vacancy-ordered double perovskite cesium hexachlorostannate, hole-type charge carriers | HSE06+SOC | thermoelectric power (TEP) at 900 K with doping of 1e+18 per cubic centimetre: 837 μV/K | thermoelectric power (TEP) at 900 K with doping of 1e+19 per cubic centimetre: 639 μV/K | thermoelectric power (TEP) at 900 K with doping of 1e+20 per cubic centimetre: 441 μV/K | thermoelectric power (TEP) at 900 K with doping of 1e+21 per cubic centimetre: 245 μV/K
RhPd8Pt2 [C2/m] | r²SCAN | μ_0M: 0.40 T | DOS spin polarization at E_F: -49 %
potassium silicide [P-43n], calculated at 300 K | r²SCAN | median free path ℓ of the phonons that carry heat: 21 nm | median v_g (heat carriers): 2.1 km s⁻¹ | median lifetime of heat-carrying phonons: 8.6 ps
La2RhCu3As4 [P-4m2] | r²SCAN | average QTAIM charge of La: 1.59 e | average QTAIM charge of Rh: -0.56 e | average QTAIM charge of Cu: 0.05 e | average QTAIM charge of As: -0.69 e
L12 Pt3Cd, (001) plane strained biaxially by -0.8% | HSE | computed band gap E_g: 0.00 eV
C9H6Br2Cl2N4O2 [P-1] | r2SCAN+rVV10 | H–N nearest-neighbor distance: 1.01 Å | C–H nearest-neighbor distance: 1.08 Å | C–O nearest-neighbor distance: 1.21 Å | C–C nearest-neighbor distance: 1.34 Å | C–N nearest-neighbor distance: 1.34 Å | C–Cl nearest-neighbor distance: 1.73 Å
moganite (silica) | r²SCAN | atomic volume: 12.7 Å^3/atom; vs experimental value: volume 12.67 Å³/atom (298 K, diffraction)
Ti3PdAu [I4mm] | r²SCAN | Ti–Pd nearest-neighbor distance: 2.65 Å | Ti–Au nearest-neighbor distance: 2.72 Å | Ti–Ti nearest-neighbor distance: 2.83 Å
Fd-3m MgCu2(111) on P-3m1 HfS2(0001) | r2SCAN+rVV10 with HSE06 band edges (remark: this method failed a lab check: a barrier's change between two metals on one substrate) | E_c − E_F at the interface: 0.23 eV | E_F − E_v at the interface: 1.62 eV
K3Pm2DyTe6 [C2/m] | r2SCAN+rVV10 shifted to the HSE06 gap | refractive index extrapolated to infinite wavelength: 2.51 | ion-clamped dielectric constant: 6.29 | index of refraction n for 589 nm light: 2.83 | birefringence Δn at long wavelengths: 0.183 | Δn(589 nm): 0.339 | optical absorption edge at 1 μm⁻¹ (direct transitions only): 2.74 eV
TaNbCo4Al2 [P4/mmm] | MACE-MPA-0 (machine-learned potential) | energy relative to the composition-weighted average of NbCo2Al and TaCo2Al in their Fm-3m forms: -1.596 meV per atom
Sr2MnMoO6 [I4/m] | r2SCAN+U | per-atom electron population of the occupied Mn(3d) states: 4.9 | normalized first moment of the occupied Mn 3d projected density of states about the VBM: -4.24 eV | per-atom electron population of the occupied Mo(4d) states: 3.5 | normalized first moment of the occupied Mo 4d projected density of states about the VBM: -5.20 eV | per-atom electron population of the occupied O(2p) states: 5.1 | normalized first moment of the occupied O 2p projected density of states about the VBM: -3.84 eV
Ba3CaSn2 [Ibam] | r²SCAN | Ca–Sn nearest-neighbor distance: 3.29 Å | Ba–Sn nearest-neighbor distance: 3.47 Å
Tl4GeBi2S [I-42m] | HSE | atomic volume: 35.5 Å^3/atom
Y5ZnAl4 [P4/mmm] | r²SCAN | spectral extent of optical hyperbolicity: 0.00 eV | average interband ε₂ between 800 and 2500 nm: 20
PbGeTe2 [R3m], (11-20) surface | r2SCAN+rVV10 | E_surf: 0.42 J/m2
LaCo2BP [I4mm] | r²SCAN | Im ε_inter at ħω = 0.5 eV: 32 | Im ε_inter at ħω = 0.75 eV: 35 | Im ε_inter at ħω = 1 eV: 34 | Im ε_inter at ħω = 1.25 eV: 27 | Im ε_inter at ħω = 1.5 eV: 23 | Im ε_inter at ħω = 2 eV: 21
Ce3Pd3Bi4 [I-43d] | BEEF-vdW | heat of formation: -0.75 eV per atom
tetragonal Cu2HgGeS4(001) on rhombohedral LaAlO3(01-12) | r2SCAN+rVV10 | shortest interatomic distance across the interface: 1.88 Å
cubic Li2Se(110) on cubic CdS(110) | r2SCAN+rVV10 | ideal work of separation (W_sep): 1.12 J/m2 | shortest interatomic distance across the interface: 2.43 Å | interface dipole: -0.768 eV
Y2ZrCu6 [P6/mmm] | r²SCAN | elastic tensor component C11: 156 GPa | elastic tensor component C12: 111 GPa | elastic tensor component C13: 74.1 GPa | elastic tensor component C33: 98.6 GPa | elastic tensor component C44: 20.3 GPa
MgZr5In6 [C2/m] | r²SCAN | bulk modulus B: 93 GPa
Sr3CaCoO6 [R-3c] | r2SCAN+U and HSE06 | highest polar longitudinal optical phonon frequency: 592 cm^-1
Li8Ta2O9 [P-1], Ta on Li's site, site 2i at 0.29 0.63 0.05, in the growth that favours it most | r2SCAN with HSE06 band edges (remark: further charges may be stable) | ΔE_f(q = +4) with the Fermi energy at the VBM: -13.29 eV | ΔE_f(q = +3) with the Fermi energy at the VBM: -9.65 eV | ΔE_f(q = +2) with the Fermi energy at the VBM: -5.99 eV | ΔE_f(q = +1) with the Fermi energy at the VBM: -1.39 eV | ΔE_f(q = 0) with the Fermi energy at the VBM: 3.18 eV | ΔE_f(q = -1) with the Fermi energy at the VBM: 8.47 eV
BeSnN2 [Pna21] | r²SCAN | K/G: 1.63 | compressional wave velocity: 7.21 km s⁻¹ | S-wave velocity V_S: 4.19 km s⁻¹ | Debye sound velocity v_D: 4.65 km s⁻¹ | Debye temperature θ_D: 623 K | κ_L,min: 1.8 W/(m K)
La4Sn3 [R-3] | r2SCAN+SOC | D(E) averaged from about 0.4 eV below to about 0.4 eV above E_F: 0.543 states/eV per atom
film of cubic CdS(110) on cubic BAs(110) | r2SCAN+rVV10 with HSE06 band edges | valence band lineup (CdS measured from BAs): -1.74 eV | conduction band lineup (CdS measured from BAs): -1.38 eV
SrAg2Zn9 [R-3m] | r²SCAN | product of resistivity and electron mean free path along the least favourable axis: 28.8 ×10⁻¹⁶ Ω m²
film of cubic perovskite KTaO3(100) on t-HfO2(001) | r2SCAN+rVV10 with HSE06 band edges | valence band lineup (KTaO3 measured from HfO2): 1.02 eV | conduction band lineup (KTaO3 measured from HfO2): -1.85 eV
Ba2PrRuO6 [C2/m] | r2SCAN shifted to the HSE06 gap (remark: 4f levels left out) | computed energy difference ΔE (absorption onset minus band gap): 0.61 eV | optical absorption edge at 10 μm⁻¹ (direct transitions only): 3.10 eV | α_dir(589 nm): 0.00 per μm | photovoltaic efficiency limit of a 0.5 μm film from direct optical transitions: 5.1 %
lanthanum oxysulfate [C2/c], O(i), at the chemical potential limit most favorable to the defect | r2SCAN with HSE06 band edges | ΔE_f(q = +1) with the Fermi energy at the VBM: 1.00 eV | ΔE_f(q = 0) with the Fermi energy at the VBM: 2.01 eV | ΔE_f(q = -1) with the Fermi energy at the VBM: 5.24 eV | ΔE_f(q = -2) with the Fermi energy at the VBM: 8.58 eV
CaSnTeO6 [P-31c] | r²SCAN | K/G: 1.94 | compressional wave velocity: 5.87 km s⁻¹ | S-wave velocity V_S: 3.25 km s⁻¹ | Debye sound velocity v_D: 3.62 km s⁻¹ | Debye temperature θ_D: 453 K | κ_L,min: 1.2 W/(m K)